Within DFT (r2SCAN), rhombohedral SrMg2Au2Sn2 (R-3m) is found to have a K_0 of 56 GPa.

Within DFT (r2SCAN), orthorhombic ordered Sr0.5Ca0.5Ge2 (Immm) is found to have an electric field gradient V_zz at Sr of 1.69 ×10²¹ V/m², an asymmetry parameter of the electric field gradient at Sr of 0.83, a magnitude of the Sr quadrupole coupling constant of 12.5 MHz, a max. NQR freq. (Sr) of 1.96 MHz, an electric field gradient V_zz at Ca of -1.42 ×10²¹ V/m² and an asymmetry parameter of the electric field gradient at Ca of 0.88.

P-type carriers in triclinic dinitrogen tetraoxide (P-1) was studied in HSE06 + spin-orbit coupling, where its thermopower at 600 K for a doping level of 1e+18 cm⁻³ equals 762 uV/K, its thermopower at 600 K for a doping level of 1e+19 cm⁻³ equals 564 uV/K, its thermopower at 600 K for a doping level of 1e+20 cm⁻³ equals 366 uV/K and its thermopower at 600 K for a doping level of 1e+21 cm⁻³ equals 172 uV/K.

TiFe3 (Pm-3m) was studied in DFT (PBEsol), where its near-Fermi-level density of states (DOS, window half-width ≈ 0.2 eV) equals 1.376 states/eV per atom, its avg. Fermi velocity v_F equals 2.415 10⁵ m/s, its spin polarization ratio near the Fermi energy equals -40.19 % and its largest single-site spin moment (m_max) equals 1.370 Bohr magnetons.

Within hybrid DFT (HSE06), monoclinic LaNb3O9 (C2) is found to have an ε_∞ of 4.83, a refraction index of 2.20, a birefringence of 0.054, a normal-incidence reflectance below the band gap of 0.140 and an electronic polarizability α_e of 24.7 Å³ per formula unit.

Within DFT (r2SCAN), monoclinic HgZrF5 (P21/c) is found to have a formation enthalpy of -3.3 eV per atom.

Within PET-MAD-S 1.6 (machine-learned potential), trigonal Au2SnP2 (P-3m1) is found to have an atomic volume of 20 Å³ per atom.

tetragonal Rb3Li2GaMo4O16 (I-42d) was studied in DFT (r2SCAN), where its mean on-site force constant Φ_ii of Rb equals 29 N/m, its mean on-site force constant Φ_ii of Li equals 75 N/m, its mean on-site force constant Φ_ii of Ga equals 376 N/m, its mean on-site force constant Φ_ii of Mo equals 984 N/m and its mean on-site force constant Φ_ii of O equals 268 N/m.

Within DFT (r2SCAN), orthorhombic gadolinium tungstate (Pba2) is found to have an atomic volume of 17 Å³ per atom.

BeNiGe2O6 (C2/c) was studied in r2SCAN+U, where its electric field gradient V_zz at Be equals 0.30 ×10²¹ V/m², its asymmetry parameter of the electric field gradient at Be equals 0.76, its magnitude of the Be quadrupole coupling constant equals 0.389 MHz, its max. NQR freq. (Be) equals 0.213 MHz, its electric field gradient V_zz at Ni equals -4.55 ×10²¹ V/m² and its asymmetry parameter of the electric field gradient at Ni equals 0.13.

orthorhombic TaIrPd2 (Amm2) was studied in DFT (r2SCAN), where its mean Ta Bader volume equals 12.3 Å3, its mean Pd Bader volume equals 15.2 Å3 and its mean Ir Bader volume equals 17.6 Å3.

Within hybrid DFT (HSE06), v_La-mediated Ti_La diffusion in hexagonal lanthanum(III) oxide (-2 charge state) is found to have a migration energy in the (0 0 1) plane of 1.92 eV.

Within r2SCAN+rVV10, monoclinic NaTl3Cl6 (P21/c) is found to have an atomic volume of 27 Å³ per atom.

Within DFT (r2SCAN), tetragonal LaZrSn (I4/mmm) is found to have a La 5d PDOS at E_F (states/eV/La atom) of 0.46, a La 4f PDOS at E_F (states/eV/La atom) of 0.039, a Zr 4d PDOS at E_F (states/eV/Zr atom) of 0.69, a Sn 5s PDOS at E_F (states/eV/Sn atom) of 0.004 and a Sn 5p PDOS at E_F (states/eV/Sn atom) of 0.094.

Within DFT (r2SCAN), CrP4 (C2/c) is found to have a magnetic moment of 0.1 μB per atom.

ErNiP (P63/mmc) was studied in DFT (r2SCAN), where its K_0 equals 138 GPa.

monoclinic Hg3TeSe2 (Cc) was studied in r2SCAN+rVV10, where its Hg 5d PDOS at E_F (states/eV/Hg atom) equals 0.001, its Te 5s PDOS at E_F (states/eV/Te atom) equals 0.00, its Te 5p PDOS at E_F (states/eV/Te atom) equals 0.013 and its Se 4p PDOS at E_F (states/eV/Se atom) equals 0.010.

Within r2SCAN+U, orthorhombic chromous oxide (Cccm) (at T = 300 K) is found to have a κ_L along a of 53 W/m·K, a LTC along the b-axis of 52 W/m·K and a lattice thermal conductivity along [001] of 45 W/m·K.

monoclinic K2ThSeS2 (C2/m) was studied in r2SCAN+rVV10, where its electric field gradient V_zz at Th equals -7.30 ×10²¹ V/m², its asymmetry parameter of the electric field gradient at Th equals 0.56, its magnitude of the Th quadrupole coupling constant equals 549 MHz, its max. NQR freq. (Th) equals 156 MHz, its electric field gradient V_zz at Se equals -1.70 ×10²¹ V/m² and its asymmetry parameter of the electric field gradient at Se equals 0.09.

Within DFT (r2SCAN), monoclinic CrV2Te4 (Cm) is found to have a Cr 3d PDOS at E_F (states/eV/Cr atom) of 0.18, a V 3d PDOS at E_F (states/eV/V atom) of 0.73, a Te 5s PDOS at E_F (states/eV/Te atom) of 0.007 and a Te 5p PDOS at E_F (states/eV/Te atom) of 0.17.

Within evGW0@PBEsol, CSe2 (Pa-3) is found to have a calculated VBM–CBM gap of 5.3 eV.

Within r2SCAN+U, SrLaFeSnO6 (Pc) (at 600 K) is found to have a lattice contribution to the thermal conductivity of 2.3 W/m·K, a lattice contribution to thermal conductivity in the isotopically pure limit of 2.3 W/m·K, a phonon thermal conductivity for a grain size of 100 nm of 1.9 W/m·K, a lattice thermal diffusivity of 0.75 mm²/s, a volumetric heat capacity at constant volume of 3.06 MJ/(m³ K) and an anharmonic linewidth/frequency (heat-capacity-weighted, %) of 6.4.

monoclinic Hf2CoIrSb2 (Pm) was studied in DFT (r2SCAN), where its E(VB) − E(VB−1) equals 0.00 eV.

the (100) tetragonal Lu2Cu2In surface (P4/mbm) (7.2 Å thick film) was studied in hybrid DFT (HSE06), where its calculated VBM–CBM gap equals 0.0 eV.

triclinic C9H14N3O10S3Tb (P-1) was studied in r2SCAN+rVV10 shifted to the HSE06 gap, where its index of refraction at 589 nm for light polarized 33° from the c-axis equals 1.66, its index of refraction at 589 nm along a principal axis tilted 45° from a equals 1.84 and its principal refractive index at 589 nm (47° from b) equals 1.93.

triclinic C9H7N3 (P-1) was studied in r2SCAN+rVV10 shifted to the HSE06 gap, where its calculated absorption onset relative to the band gap equals 0.25 eV, its energy at which direct absorption first reaches 10 per micrometre equals 2.91 eV, its absorption coefficient at 589 nm from direct transitions equals 0.00 per μm and its ideal solar cell efficiency η (thickness L = 0.5 μm, direct absorption) equals 5.5 %.

RuCoNi2Al6 (P3m1) was studied in DFT (r2SCAN), where its near-Fermi-level density of states (DOS, window half-width ≈ 0.2 eV) equals 0.564 states/eV per atom, its VRH shear modulus G equals 77.78 GPa, its Young's modulus E in the Hill approximation equals 198.6 GPa, its elastic stiffness constant C11 equals 241.0 GPa, its elastic stiffness constant C12 equals 100.5 GPa and its elastic stiffness constant C13 equals 88.97 GPa.

Within AM05, zircon-type holmium vanadate is found to have a K_0 of 138 GPa. As measured, it has a bulk modulus of 143 GPa (powder, high-pressure X-ray diffraction in argon).

Within hybrid DFT (HSE06), Ta8Hg (I4/mmm) is found to have an atomic volume of 18 Å³ per atom.

Within r2SCAN+rVV10, triclinic C24H16Cl2CuN2O4 (P-1) is found to have an effective electron mass along a direction 15° from [010] of 0.81 m₀ and a m_e* (15° from a*) of 2.7 m₀.

the (100) tetragonal TaMo8 surface (I4/mmm) (9.4 Å thick film) was studied in SevenNet-0 (machine-learned potential), where its surface formation energy equals 3.1 J m-2.

triclinic CuPt2F12 (P-1) was studied in r2SCAN+U+rVV10, where its distance between the nearest platinum and fluorine atoms equals 1.86 Å and its distance between the nearest copper and fluorine atoms equals 1.89 Å.